First-principles data

| Crystal | Space group | System | measured | Theory | Remark | Result |
|---|---|---|---|---|---|---|
| Hf2NbRh | P4/mmm | - | - | DFT (r2SCAN) | - | unscreened plasma energy of free electrons 5.47 eV; least unscreened plasma energy over polarisations 5.08 eV; lowest plasmon 13.14 eV; plasmonic quality −ε1/ε2 at 633 nm 0.27; sunlight absorbed by an opaque piece 35 %; daylight through a 10 nm film 22 % |
| C<sub>5</sub>H<sub>8</sub>O<sub>5</sub>Zn | P2<sub>1</sub>/c | - | - | r2SCAN+rVV10 | - | energy above hull 95 meV/atom; cohesive energy 4.60 eV/atom; density 2.14 g/cm³ |
| CsSn<sub>6</sub>Te<sub>8</sub> | P-3 | (0001) surface plane | - | r2SCAN+rVV10 | - | surface energy 0.32 J/m² |
| Fd-3m Bi2Ru2O7(110) on F-43m AlSb(110) | - | - | - | r2SCAN+rVV10 with HSE06 band edges | this method failed a lab check: a barrier's change between two metals on one substrate | electron barrier 0.927 eV; hole barrier 0.627 eV |
| Hf<sub>2</sub>ZrAlN | Cmcm | - | - | DFT (r2SCAN) | - | bulk modulus 158 GPa |
| Zn2GeO4 | R-3 | - | - | hybrid DFT (HSE06) | - | net magnetic moment 0.00 μB per atom |
| Al<sub>2</sub>CO | I-42d | - | - | DFT-PBEsol | - | lowest optical phonon at the zone centre (negative if imaginary) 265.3 cm⁻¹; mean electronic relative permittivity 5.718; mean lattice thermal conductivity at 300 K 44.29 W/(m K); lattice thermal conductivity across the c axis at 300 K 41.95 W/(m K); lattice thermal conductivity along the c axis at 300 K 48.96 W/(m K); mean lattice thermal conductivity at 300 K with a single isotope of each element 44.36 W/(m K) |
| TaCo3Ga2 | P-3m1 | - | - | DFT (r2SCAN) | - | resistivity times mean free path 40.5 10⁻¹⁶ Ω m²; resistivity times mean free path, along the best axis 39.7 10⁻¹⁶ Ω m²; resistivity times mean free path, along the worst axis 40.9 10⁻¹⁶ Ω m²; spin polarisation of the current, negative for the minority spin 88 % |
| Na<sub>2</sub>MgSn<sub>2</sub>S<sub>6</sub> | C2/m | - | - | DFT (r2SCAN) | - | field gradient Vzz (Na) -0.38 ×10²¹ V/m²; field gradient's asymmetry (Na) 0.38; quadrupole coupling size (Na) 0.949 MHz; highest NQR line (Na) 0.486 MHz; field gradient Vzz (Mg) -0.53 ×10²¹ V/m²; field gradient's asymmetry (Mg) 0.38 |
| EuAu<sub>2</sub>In<sub>4</sub> | Pnma | - | volume 23.12 Å³/atom (293 K, diffraction) | DFT (r2SCAN) | - | volume 23.4 Å³ per atom |
| CaLa<sub>8</sub>Rh<sub>4</sub> | C2/m | - | - | DFT (r2SCAN) | - | elastic constant (C46) 2.4 GPa |
| Ag2BeSnS4 | I-4 | N on S's site, in the growth that favours it most | - | r2SCAN with HSE06 band edges | - | formation energy with Fermi level at valence band top (charge +1) 3.99 eV; formation energy with Fermi level at valence band top (charge 0) 3.24 eV; formation energy with Fermi level at valence band top (charge -1) 4.00 eV |